Reported measurements

compound & method & conventional cell volume \\
\hline
Ca3Si2H6O10 (Cc, Z = 4, diffraction) & experiment & 859.6 Å³, or 10.23 Å³ per atom \\
C18H16MnN5O4 (P-1, Z = 1, 296 K, diffraction) & experiment & 438.1 Å³, or 9.96 Å³ per atom \\
Ta2Se8I (I422, 44 atoms per cell, 295 K) & experiment & 1165 Å³, or 26.48 Å³ per atom \\
Sb2Ti (CuAl2 type, I4/mcm, Z = 4) & experiment & 257.7 Å³, or 21.48 Å³ per atom \\
Na3PS3O (Cmc21, 32 atoms per cell, diffraction) & experiment & 651.4 Å³, or 20.36 Å³ per atom \\
PrCo4B (P6/mmm, 12 atoms per cell, diffraction) & experiment & 156.3 Å³, or 13.02 Å³ per atom \\
BaMgF4 (Cmc21, 24 atoms per cell, 10 K, synchrotron powder diffraction) & experiment & 346.2 Å³, or 14.43 Å³ per atom \\
C9H4BN2S2 (P-1, 36 atoms per cell, 173 K, diffraction) & experiment & 470.5 Å³, or 13.07 Å³ per atom \\
Ho3SbO3 (C2/m, Z = 4, 293 K, diffraction) & experiment & 511.9 Å³, or 18.28 Å³ per atom \\
LaOBr (PbFCl type, P4/nmm, 6 atoms per cell) & experiment & 126.1 Å³, or 21.02 Å³ per atom \\
SnPt (P63/mmc, Z = 2, diffraction) & experiment & 79.26 Å³, or 19.81 Å³ per atom \\
ZnGeP2 (chalcopyrite, I-42d, 16 atoms per cell, 298 K) & experiment & 320.5 Å³, or 20.03 Å³ per atom \\
CsYZnSe3 (Cmcm, Z = 4, 153 K, diffraction) & experiment & 715.7 Å³, or 29.82 Å³ per atom \\
C4H9O2N (C2/c, 128 atoms per cell, 150 K, diffraction) & experiment & 1083 Å³, or 8.46 Å³ per atom \\